Calculated properties

r²SCAN predicts that CsRhPbH6 (P3m1) has a calculated smallest direct band-gap energy E_g,dir of 2.39 eV and a calculated E_gap with SO coupling of 2.11 eV.
HSE predicts that Sr2P2O7 (C2/m) has a calculated smallest direct band-gap energy E_g,dir of 7.00 eV and a calculated E_gap with SO coupling of 6.73 eV.
HSE predicts that FrScS₂ (R3̄m, No. 166) has a calculated smallest direct band-gap energy E_g,dir of 3.06 eV, a calculated E_gap with SO coupling of 2.44 eV and a calculated lowest direct bandgap including spin-orbit interaction of 2.98 eV.
HSE predicts that Na2TiGeS5 (Cmc21) has a calculated smallest direct band-gap energy E_g,dir of 2.14 eV and a calculated E_gap with SO coupling of 2.14 eV.
HSE predicts that Ra₄NpN₅ (I4, No. 79) has a calculated smallest direct band-gap energy E_g,dir of 2.00 eV, a calculated E_gap with SO coupling of 1.39 eV and a calculated lowest direct bandgap including spin-orbit interaction of 1.74 eV.
HSE gives PbYIO₆ (P3̄1c, No. 163) a calculated smallest direct band-gap energy E_g,dir of 3.30 eV, a calculated E_gap with SO coupling of 3.19 eV and a calculated lowest direct bandgap including spin-orbit interaction of 3.19 eV.
Experimentally, BaO (NaCl type, Fm-3m) has a smallest direct gap of 3.98 eV (single crystal, 2 K, direct gap at X point). r²SCAN gives BaO (P4₂/mmc, No. 131) a calculated smallest direct band-gap energy E_g,dir of 2.25 eV.
HSE predicts that Rb₃Sr₂BiO₆ (C2/m, No. 12) has a calculated smallest direct band-gap energy E_g,dir of 3.01 eV, a calculated E_gap with SO coupling of 3.04 eV and a calculated lowest direct bandgap including spin-orbit interaction of 3.04 eV.
HSE predicts that BaBe₅P₄ (P1̄, No. 2) has a calculated smallest direct band-gap energy E_g,dir of 1.59 eV.
r2SCAN+rVV10 predicts that NaH₂Cl₃ (P2₁/m, No. 11) has a calculated smallest direct band-gap energy E_g,dir of 5.83 eV.
HSE predicts that Yb(H₂SO₄)₂(HSO₄)₂ (P1̄, No. 2) has a calculated smallest direct band-gap energy E_g,dir of 3.02 eV.
HSE gives Mg₂Ta₂V₂O₉ (P3̄c1, No. 165) a calculated smallest direct band-gap energy E_g,dir of 2.63 eV and a calculated E_gap with SO coupling of 2.53 eV.
HSE predicts that Ba2Ag2TeSe2 (C2/m) has a calculated smallest direct band-gap energy E_g,dir of 1.71 eV, a calculated E_gap with SO coupling of 1.58 eV and a calculated lowest direct bandgap including spin-orbit interaction of 1.58 eV.
HSE gives Sr₂AgF₈ (Immm, No. 71) a calculated smallest direct band-gap energy E_g,dir of 2.90 eV.
Experiment gives In0.75Al0.25P (alloy, P63mc) a band gap of 2.05 eV (nanostructure, 300 K, cathodoluminescence). HSE gives ordered In₀.₇₅Al₀.₂₅P (P4̄3m, No. 215) a calculated smallest direct band-gap energy E_g,dir of 2.01 eV and a calculated E_gap with SO coupling of 1.98 eV.
HSE gives LiSrSb (Pnma, No. 62) a calculated smallest direct band-gap energy E_g,dir of 1.21 eV and a calculated E_gap with SO coupling of 1.03 eV.
GGA-PBEsol predicts that FeB₂ (Pnma, No. 62) has a calculated smallest direct band-gap energy E_g,dir of 0.63 eV.
r2SCAN+rVV10 gives BaZn₂O₃ (Cmc2₁, No. 36) a calculated smallest direct band-gap energy E_g,dir of 2.37 eV.
HSE gives BeIn₂Al₆SiN₁₀ (P1, No. 1) a calculated smallest direct band-gap energy E_g,dir of 4.26 eV, a mass density of 4.38 g/cm3 and an E_compound − E_competing phases of 70 meV per atom.
HSE predicts that CsCdCo₂Cl₈ (P1̄, No. 2) has a calculated smallest direct band-gap energy E_g,dir of 0.26 eV.
HSE gives SrBiRhO6 (P-31c) a calculated smallest direct band-gap energy E_g,dir of 1.01 eV.
In experiments on Pb5S2I6 (C2/m), the band gap is 1.73 eV (diffuse reflectance). an optimally tuned hybrid with spin-orbit coupling gives Pb₅S₂I₆ (C2/m, No. 12) (using the r2SCAN-rVV10 relaxed structure) a calculated smallest direct band-gap energy E_g,dir of 2.47 eV.
r²SCAN predicts that NaInBr₄ (P2₁2₁2₁, No. 19) has a calculated smallest direct band-gap energy E_g,dir of 3.36 eV.
HSE gives Fe₃TiO₆ (P1, No. 1) a calculated smallest direct band-gap energy E_g,dir of 1.52 eV.